Computed values

[HSE] PbBiO2I in Cmcm: mean atomic volume = 22.8 Å^3/atom
[PET-OMat-S (machine-learned potential)] InBiSe2 in P4/mmm: mean atomic volume = 28.1 Å^3/atom
[r²SCAN+rVV10] Cs3Ce2BiSe6 in C2/m: mean atomic volume = 34.5 Å^3/atom
[r²SCAN] NiIrZn in C2/m: mean atomic volume = 12.7 Å^3/atom
[rev-vdW-DF2] Te3As4 in R-3m, -2.4% biaxial strain in the (0001) plane: mean atomic volume = 25.5 Å^3/atom
[r²SCAN] Cu3Sn4 in C2/m: mean atomic volume = 19.7 Å^3/atom
[r²SCAN] Ag2AsS3 in Imm2, -3% biaxial strain in the (100) plane: mean atomic volume = 21.5 Å^3/atom
[r²SCAN+rVV10] Li2Ca3Zn2P4 in P-3m1: mean atomic volume = 18.9 Å^3/atom
[r²SCAN] CaAu3In2 in P6/mmm: mean atomic volume = 22.4 Å^3/atom
[r²SCAN+rVV10] HfOSe in P2_13: mean atomic volume = 16.1 Å^3/atom
[r²SCAN+U] YbVO3 in P-1: mean atomic volume = 10.9 Å^3/atom; vs measured: YbVO3 (Pnma): volume = 10.99 Å³/atom (diffraction)
[r²SCAN+U] CsGdCoO3 in Cmcm: mean atomic volume = 18.6 Å^3/atom
[r²SCAN] MnPdGe in Pnma: mean atomic volume = 15.5 Å^3/atom; vs measured: MnPdGe (P-62m): volume = 15.17 Å³/atom (diffraction)
[r²SCAN] ScMgCu4In2 in P4/mmm: mean atomic volume = 15.9 Å^3/atom
[r²SCAN+U] LiCo2P3O10 in P2_1/m: mean atomic volume = 10.9 Å^3/atom; vs measured: volume = 10.77 Å³/atom (293 K, diffraction)
[GGA-PBEsol] Pt5LiAg2 in I4/mmm, -1.5% biaxial strain in the (001) plane: mean atomic volume = 14.7 Å^3/atom